The first ionization energy of vanadium is 6.75 eV.

Tables give the first ionization energy of chromium as 6.77 eV.